Simulation summary

crystal, space group, theory, mean atomic volume [Å³ per atom], expt.
ThSi2-type BaGe2, I41/amd, r2SCAN, 28.2, volume = 27.93 Å³/atom (diffraction)